{"formula": "hcp In", "sg": "P63/mmc", "xc": "GGA-PBEsol", "bulk resistivity at room temperature [micro-ohm cm]": 11.0, "experiment": "In (I4/mmm): resistivity = 8.37 μΩ cm (293 K, handbook value)"}
{"formula": "Zr2W2C3", "sg": "Imm2", "case": "on the lattice of Ti2W2C3", "xc": "r2SCAN meta-GGA", "bulk resistivity at room temperature [micro-ohm cm]": 35.4}